Simulation summary

Crystal & Symmetry & System & Theory & Remark & Result & observed \\
\hline
AgNb4Hf2 & I4/mmm & - & DFT (r2SCAN) & - & net spin moment 0.00 μ_B/atom & - \\
Li2B2Se5 & C2/c & - & DFT (r2SCAN) & - & calculated density 4.27 g/cm³; energy relative to competing phases -8 meV/atom; atomisation energy per atom 3.74 eV/atom & - \\
BiLiMg & F-43m & - & DFT (PBEsol) & - & mean atomic volume 22.6 Å³ per atom & - \\
HfTiCN & P4/mmm & - & DFT (PBEsol) & - & near-Fermi-level density of states (DOS, window half-width ≈ 0.2 eV) 0.283 states/eV per atom; average Fermi velocity 6.882 10⁵ m/s; isotropic shear modulus μ (Hill approximation) 200.7 GPa; Hill Young's modulus E_H 483.3 GPa; c11 551.8 GPa; c12 183.8 GPa & - \\
AgYSe2 & R-3m & - & r²SCAN+rVV10 & - & formation energy -1.39 eV/atom & - \\
SrCaPb & Pnma & - & hybrid DFT (HSE06) & - & calculated band-gap energy 0.62 eV & - \\
CdCl2-type NiCl2 & R-3m & - & r²SCAN+rVV10 & - & G-modulus 18 GPa; E-modulus 46 GPa & - \\
FeMnO3 & Cc & - & r²SCAN+U & - & net spin moment 0.00 μ_B/atom & - \\
CdAu & P6_3/mmc & - & WC & - & calculated band-gap energy 0.00 eV & - \\
ordered AgTe0.5S1.5 & Cc & - & hybrid DFT (HSE06) & - & calculated lowest direct bandgap 2.27 eV & - \\
body-centered cubic sodium & - & - & MS2 & - & near-Fermi-level density of states (DOS, window half-width ≈ 0.2 eV) 0.471 states/eV per atom; average Fermi velocity 10.58 10⁵ m/s & - \\
Pt2SnSe6 & C2/m & sheet, 2 layers & PBE+D3(BJ) & - & energy of cleavage 0.54 J/m² & - \\
L12 Rh3Ta & - & - & phonons alone in PBEsol, at 300 K & - & electron λ_mfp(300 K) 14.0 nm & - \\
NbRuO4 & Cmmm & - & MACE-MPA-0 (machine-learned potential) & - & lowest q = 0 optical phonon frequency ν_opt (minus sign if imaginary) -98.78 cm-1 & - \\
MgZnSe2 & R3m & - & DFT (PBEsol) & - & total (electronic + ionic) dielectric constant 8.8 & - \\
SmRh2Ge2 & I4/mmm & - & DFT (r2SCAN) & 4f moments left out & net spin moment 0.00 μ_B/atom & - \\
zinc blende ZnO & - & - & DFT (r2SCAN) & - & mean atomic volume 11.9 Å³ per atom & ZnO (P63mc): volume 11.90 Å³/atom (293 K, diffraction) \\
Cs3SrCa2Bi3 & Pmmn & - & r²SCAN+rVV10 & - & calculated density 4.79 g/cm³; energy relative to competing phases 5 meV/atom; atomisation energy per atom 2.73 eV/atom & - \\
HfCu2Tl2Te4 & C222 & - & r²SCAN+rVV10 & - & Debye-averaged speed of sound 1.47 km s⁻¹; maximum sound velocity over all directions 2.78 km s⁻¹; slowest speed of sound in any crystal direction 1.13 km s⁻¹; polycrystalline acoustic impedance 20.0 MRayl; Cahill's glass limit of the phonon thermal conductivity at room temperature 0.30 W/mK & - \\
VTiAs2 & P-3m1 & - & DFT (r2SCAN) & - & largest atomic magnetic moment 1.85 Bohr magnetons; μ_0M_s 0.00 T; magnitude of the spin polarization at the Fermi level 0.0 %; FM stabilisation energy against the most favourable competing order -115 meV per magnetic atom & - \\
Cr4Cu3YO12 & Im-3 & - & r²SCAN+U & - & calculated density 5.90 g/cm³; energy relative to competing phases -19 meV/atom & - \\
Sr3IrC & Cmcm & - & r²SCAN+rVV10 & - & calculated density 4.45 g/cm³; atomisation energy per atom 4.38 eV/atom & - \\
Pd2LaLi2 & I4/mmm & - & PBEsol, at 300 K with vibrations & - & atomic volume at room temperature with phonon contributions (PBEsol) 19.32 Å³ per atom & - \\
CaGeN2 & R-3m & - & HSE06@PBE & - & calculated minimum direct band gap 2.770 eV & - \\